Simulation summary

a-SnO₂-ZnO-GeO₂-SiO₂ (23 mol% ZnO, 21 mol% GeO₂ and 11 mol% SiO₂, balance SnO₂)
functional: r²SCAN+rVV10
remark: a learned potential made the glass
amorphous limit of thermal conductivity (Cahill–Pohl) at room temperature: 0.92 W/m·K
Cahill–Pohl κ_min(T → ∞): 1.0 W/m·K
longitudinal acoustic (LA) sound velocity v_LA: 4.88 km/s
shear sound velocity: 2.62 km/s

Ga₄PdLa₅ (P4/mmm)
functional: r²SCAN
bare conduction-electron plasma energy E_p: 3.14 eV
lowest unscreened intraband plasma energy over electric-field directions: 1.58 eV
energy of the lowest-lying plasmon: 11.18 eV
plasmonic figure of merit −ε′/ε″ at 633 nm: 0.30
percentage of solar radiation absorbed by an opaque slab: 37 %
T_lum (film thickness 10 nm): 21 %

NbYO₄ (Cmc2₁)
functional: r²SCAN
lowest q = 0 optical phonon frequency ν_opt (minus sign if imaginary): 80.20 cm^-1
average electronic part of the relative permittivity: 4.719
long-wavelength refractive index n_∞ averaged over polarisation directions: 2.172

Bi₄GeTe₄ (P3̄m1)
functional: r²SCAN+D4
formation energy per atom: -0.15 eV/atom

C14H15BrN2O (P21)
functional: r²SCAN+rVV10
slope of E_g versus pressure: -163 meV/GPa
calculated band gap volume deformation potential: 1.65 eV
calculated volume deformation potential of the minimum direct band gap: 1.53 eV
bulk modulus B: 10.1 GPa

C₅H₉N₂NaO₆ (P1̄)
functional: r²SCAN+rVV10 shifted to the HSE06 gap
long-wavelength index of refraction: 1.78
ε_∞: 3.15
optical constant n at 589 nm: 1.90
zero-frequency electronic birefringence Δn(0): 0.628
optical birefringence at 589 nm: 0.875
E_onset (direct absorption, α = 1/μm): 3.16 eV

CaF2-type UN₂
functional: HSE06 with spin–orbit coupling
Seebeck coefficient S (undoped, DOS scattering, 900 K): 86 uV/K

C4H12F4O2Se2Sn2 (P-1), +2.4% uniaxial strain along [100], other dimensions held
functional: PBEsol+D3(BJ)
remark: doubtful: the cell may not be fully relaxed
electron effective mass: 1.44 m_0

Ni₄NbMg (F4̄3m)
functional: r²SCAN
optical reflectivity R at 450 nm: 59 %
optical reflectivity R at 550 nm: 62 %
optical reflectivity R at 633 nm: 53 %
optical reflectivity R at 650 nm: 54 %

K₃CrC₆N₆ (P2₁/c)
functional: r²SCAN
per-atom electron population of the occupied K(3p) states: 6.0
occupied K 3p band centre relative to the VBM: -11.36 eV
per-atom electron population of the occupied Cr(3d) states: 4.6
occupied Cr 3d band centre relative to the VBM: -1.50 eV
per-atom electron population of the occupied C(2p) states: 2.5
occupied C 2p band centre relative to the VBM: -2.58 eV

Ta₂O₅ (C2/m)
functional: r²SCAN
volume per atom: 13.8 Å3/atom
measured: Ta2O5 (Pmmm): volume 12.73 Å³/atom (diffraction)

UNiKS₄ (P2₁/m)
functional: r²SCAN
plasma energy ħω_p: 0.39 eV
square root of the mean-square Fermi velocity: 0.92 ×10⁵ m/s
resistivity–mean free path product (ρλ): 342 ×10⁻¹⁶ Ω m²
minimum plasma frequency: 0.03 eV
Drude plasma energy (maximum over directions): 0.51 eV
ρ × λ (best axis): 175 ×10⁻¹⁶ Ω m²

ZrSc₃N₃ (Cm)
functional: PBEsol
shear modulus of elasticity: 117 GPa
elastic modulus: 286 GPa

olivine-type TbNaGeO₄
functional: r²SCAN
m_e* along a: 0.42 m_0
m_e* along c: 0.46 m_0
m_e*[010]: 0.47 m_0

GaAg₃Sr₂ (Fmmm)
functional: r²SCAN
energy width ΔE of the hyperbolic window: 0.00 eV
average interband ε₂ between 800 and 2500 nm: 28

AlZr₂Sc₃ (Cmmm)
functional: r²SCAN
per-atom electron population of the occupied Sc(3d) states: 1.8
normalized first moment of the occupied Sc 3d projected density of states about E_F: -1.13 eV
per-atom electron population of the occupied Zr(4d) states: 3.2
normalized first moment of the occupied Zr 4d projected density of states about E_F: -1.14 eV
per-atom electron population of the occupied Al(3p) states: 2.7
normalized first moment of the occupied Al 3p projected density of states about E_F: -1.92 eV

PdMgF₆ (R3̄)
functional: r²SCAN
per-atom electron population of the occupied Pd(4d) states: 7.5
occupied Pd 4d band centre relative to the VBM: -3.37 eV
per-atom electron population of the occupied F(2p) states: 5.6
occupied F 2p band centre relative to the VBM: -2.70 eV

Ni₂O₃ (Ia3̄)
functional: r²SCAN+U
mean Bader charge on nickel atoms: 1.46 e
mean Bader charge on oxygen atoms: -0.98 e

PbCaLi₂F₈ (I4̄)
functional: r²SCAN
shortest Li–F distance: 1.89 Å
shortest Pb–F distance: 2.15 Å
shortest Ca–F distance: 2.30 Å

Pt4CuGa (C2/m)
functional: r²SCAN
calculated E_g (with SOC): 0.00 eV

Rb3TiCl6 (C2/c)
functional: r²SCAN+U+rVV10
shortest Ti–Cl distance: 2.39 Å
shortest Rb–Cl distance: 3.16 Å

Nb₂TiSrN₅ (Immm)
functional: r²SCAN
formation energy per atom: -1.30 eV/atom

W₃Nb (Fm3̄m)
functional: r²SCAN+rVV10
K_0: 290 GPa

AuRhTa₂ (P4mm)
functional: r²SCAN
volume per atom: 16.7 Å3/atom

Cr₄InS₈ (F4̄3m)
functional: r²SCAN
m(Cr): 2.68 μB

Co₂MgLa (Pmma)
functional: PBEsol
formation energy per atom: -0.04 eV/atom

wolframite-type MoNiO₄, +2.4% uniaxial strain along [100]
functional: HSE06
remark: not the ground state
lowest q = 0 optical phonon frequency ν_opt (minus sign if imaginary): 98.12 cm^-1

Au₂BaF₁₂ (P4̄m2), p-type transport
functional: HSE06 with spin–orbit coupling
(PF/τ)_max (300 K): 9.5 ×10¹⁰ W/(m K² s)
(PF/τ)_max (600 K): 15 ×10¹⁰ W/(m K² s)
(PF/τ)_max (900 K): 15 ×10¹⁰ W/(m K² s)

V₂PaScO₈ (I4̄)
functional: r²SCAN
volume per atom: 11.2 Å3/atom

Zn₄SnSe₅ (Imm2)
functional: MACE-MPA-0 (machine-learned potential)
lowest q = 0 optical phonon frequency ν_opt (minus sign if imaginary): 23.91 cm^-1

Y₃NS₃ (Pnma)
functional: r²SCAN
electron effective mass: 0.56 m_0

Hg₃RbBr₇ (C2/m)
functional: r²SCAN+rVV10 shifted to the HSE06 gap
long-wavelength index of refraction: 2.06
ε_∞: 4.25
optical constant n at 589 nm: 2.16
zero-frequency electronic birefringence Δn(0): 0.416
optical birefringence at 589 nm: 0.488
V-number: 13